## Zr5Sb3O in P63/mcm
r²SCAN results
modulus of rigidity: 56.0 GPa
elastic modulus (E): 147 GPa
ν: 0.31
ρ: 7.87 g/cm³
K: 132 GPa
Ranganathan–Ostoja-Starzewski anisotropy index: 0.04

## Ca4Bi3 in I-43d
r²SCAN+rVV10 results
EFG tensor eigenvalue V_zz for Ca: -0.51 ×10²¹ V/m²
EFG asymmetry parameter η at the Ca site: 0.00
magnitude of C_Q(Ca): 0.506 MHz
highest NQR transition frequency for Ca: 0.109 MHz
EFG tensor eigenvalue V_zz for Bi: 11.7 ×10²¹ V/m²
EFG asymmetry parameter η at the Bi site: 0.00

## ScAu2 in I4/mmm
HSEsol results
formation energy per atom: -0.88 eV/atom
experiment: formation enthalpy -250.2 kJ/mol, or -0.8644 eV/atom (high-temperature direct synthesis calorimetry)

## C₈H₁₃NO₃ in P-1, no. 2
HSE06 results
theoretical E_g^dir: 5.71 eV
theoretical band-gap energy (incl. SOC): 5.53 eV

## ScTa on an a-HfO₂ substrate
r²SCAN results
remark: a learned potential made the glass; this method failed a lab check: effective work function on HfO₂
effective work function: 3.29 eV

## bixbyite In2O3 in Ia-3, Al on In's site next to Si on In's site
r²SCAN results
pair binding energy (Al_In[+1] + Si_In[+1] -> (Al_In–Si_In)[+2], positive means attraction): 0.38 eV
pair binding energy (Al_In[0] + Si_In[+1] -> (Al_In–Si_In)[+1], positive means attraction): 0.06 eV

## Sr2Ag2Ge in C2/m
r²SCAN results
N_4d(E_F) of Sr in states/(eV·Sr atom): 0.49
N_4d(E_F) of Ag in states/(eV·Ag atom): 0.069
N_4s(E_F) of Ge in states/(eV·Ge atom): 0.016
N_4p(E_F) of Ge in states/(eV·Ge atom): 0.99

## CuMgCoF6 in C2/c
r²SCAN+U shifted to the HSE06 gap results
RI (λ = 589 nm, ⊥ ab plane): 1.51
refractive index along the b axis at 589 nm: 1.51
refractive index at 589 nm for light polarized along a: 1.53

## Ga₄TeSe₃ in P6₃mc, no. 186
perturbation theory (r²SCAN) results
ε_inf specified in the AMSET settings: 7.4

## BaSrTeS in R3m, no. 160
r²SCAN+rVV10 shifted to the HSE06 gap results
theoretical absorption onset energy minus bandgap: 0.54 eV
lowest photon energy with direct absorption coefficient α_dir ≥ 10 μm⁻¹: 3.19 eV
direct-transition absorption coefficient α(589 nm): 0.00 per μm
ideal solar cell efficiency for a 0.5 μm thick absorber with direct absorption only: 4.7 %

## K₃CeCr₂O₈ in Cm, no. 8
HSE06 results
theoretical band-gap energy: 1.54 eV

## Sr₅CrN₅ in C2/m, no. 12
r²SCAN shifted to the HSE06 gap results
theoretical absorption onset energy minus bandgap: 0.18 eV
lowest photon energy with direct absorption coefficient α_dir ≥ 10 μm⁻¹: 0.80 eV
direct-transition absorption coefficient α(589 nm): 17 per μm
ideal solar cell efficiency for a 0.5 μm thick absorber with direct absorption only: 16.7 %

## amorphous 62.5In₂O₃·33.3HfO₂·4.2Ga₂O₃
r²SCAN+rVV10 results
remark: a learned potential made the glass; this method failed its lab check; its conductivities tend to be low
vibrational thermal conductivity at 100 K in the Allen–Feldman model: 0.447 W/m-K
vibrational thermal conductivity at 150 K in the Allen–Feldman model: 0.592 W/m-K
vibrational thermal conductivity at 200 K in the Allen–Feldman model: 0.693 W/m-K
vibrational thermal conductivity at 250 K in the Allen–Feldman model: 0.763 W/m-K
vibrational thermal conductivity at 400 K in the Allen–Feldman model: 0.870 W/m-K
vibrational thermal conductivity at 500 K in the Allen–Feldman model: 0.901 W/m-K

## ZrWMo in Imma, (100) surface
r²SCAN results
surface energy σ: 3.04 J/m^2

## MgNi₆Al₈ in R-3, no. 148
r²SCAN results
(ρλ)_max (worst transport axis): 17.9 ×10⁻¹⁶ Ω m²

## MgMn₄O₈ in Pc, no. 7
r²SCAN+U results
elastic constant C11: 219 GPa
elastic constant C12: 73.7 GPa
elastic constant C13: 111 GPa
elastic constant C22: 220 GPa
elastic constant C23: 109 GPa
elastic constant C33: 184 GPa

## Mg₂ZnCdO₄ in P1, no. 1, Cm order
LDA (VWN) results
remark: doubtful: it includes the strain energy of another functional's geometry
E − E(C2/m ordering): 0.030 meV/atom

## PbSbTeSeI in P321
r²SCAN+rVV10 results
sliding energy barrier: 0.46 meV Å⁻²
energy barrier for interlayer sliding at the more resistant gap if two exist: 0.58 meV Å⁻²

## In(SeO₃)(OH) in P-1, no. 2, vacancy on the H sublattice, site 2i at 0.16 0.24 0.39, in the growth that favours it most
r²SCAN with HSE06 band edges results
formation energy in the +3 charge state with the Fermi level at the valence band maximum: 1.13 eV
formation energy in the +2 charge state with the Fermi level at the valence band maximum: 0.35 eV
formation energy in the +1 charge state with the Fermi level at the valence band maximum: 0.77 eV
formation energy in the 0 charge state with the Fermi level at the valence band maximum: 1.89 eV
formation energy in the -1 charge state with the Fermi level at the valence band maximum: 3.88 eV

## NaZnAlF₆ in P-31c, no. 163
r²SCAN results
density of states effective mass for electrons: 0.59 m_e
300 K effective density of conduction-band states N_C: 1.1e+19 per cm³
energy offset of the second conduction band from the first: 1.09 eV
m_h: 21 m_e
valence-band density-of-states effective mass: 32 m_e
N_V (300 K): 4.6e+21 per cm³

## SrIn2USe4 in P2/m
r²SCAN+rVV10 results
electron effective mass m*: 2.60 m_e

## AgAlO₂ in P6₃/mmc, no. 194, vacancy on the O sublattice, in equilibrium with the phases into which the crystal would decompose
r²SCAN with HSE06 band edges results
remark: further charges may be stable
E_form (E_F at midgap): 3.90 eV

## HfIn₂Ga in I-4m2, no. 119, on the lattice of HfIn2Al
HSE06 results
min. optical phonon freq. at Γ (imag. as negative): 58.66 cm⁻¹

## Li6TiI8 in R-3m
HSE06 results
theoretical E_g^dir: 2.78 eV
theoretical band-gap energy (incl. SOC): 2.73 eV

## SiGe in P2₁, no. 4, -3% uniaxial strain along [100]
PBEsol results
strain energy E_s: 9.509 meV/atom
uniaxial normal stress (compression negative): -5.398 GPa

## cubic MgS(100) on a rhombohedral AgScO₂(01-12) substrate
r²SCAN+rVV10 results
ideal work of separation: 0.617 J/m^2
minimum atom–atom distance between film and substrate: 2.11 Å
interface dipole: 0.401 eV

## Hg₄BeSe₅ in I-4, no. 82, substitutional Al on the Be site
r²SCAN+rVV10 with HSE06 band edges results
remark: Its formation energy is below zero at every Fermi level, so either the crystal takes up this defect in bulk, or a competing phase that would limit it isn't listed
(0/+1) charge transition level above the VBM: 0.62 eV
(0/+1) charge transition level below the CBM: 0.00 eV

## BaPtZnIn in R3m, no. 160, +1.5% uniaxial strain along [0001]
HSE12s+SOC results
atomic volume: 27.2 Å^3/atom

## amorphous MgAl2O4, holes trapped by the film itself, mean over sites
HSE06 results
remark: this method missed its lab check; a learned potential made the glass; only 2 of 6 sites gave a value
vertical defect level above E_v, charge state +2 to +1: 5.33 eV
vertical trap depth below the conduction band edge for q = +2 → +1: 0.02 eV

## hexagonal NbSi₂(10-11) on a hexagonal TiB₂(10-11) substrate
r²SCAN+rVV10 results
ideal work of separation: 3.13 J/m^2
minimum atom–atom distance between film and substrate: 2.02 Å
Φ(film) − Φ(substrate): -0.0558 eV

## TlErIn2Br6 in R3
r²SCAN+rVV10 results
nearest-neighbour bond length d(Er–Br): 2.75 Å
nearest-neighbour bond length d(Tl–Br): 3.17 Å
nearest-neighbour bond length d(In–Br): 3.19 Å

## bismuth occupying germanium or silicon sites at the interface of silicon grown on (001)-oriented Si₀.₇₅Ge₀.₂₅, 1.66×10¹⁴ per cm²
HSE06 results
remark: the alloy is an ordered stand-in
bulk-to-interface segregation energy ΔE_seg (Si₀.₇₅Ge₀.₂₅ bulk reference): 0.00 eV
energy change on moving the impurity from bulk silicon to the interface: -0.03 eV
E(solute in Si) − E(solute in Si₀.₇₅Ge₀.₂₅): 0.02 eV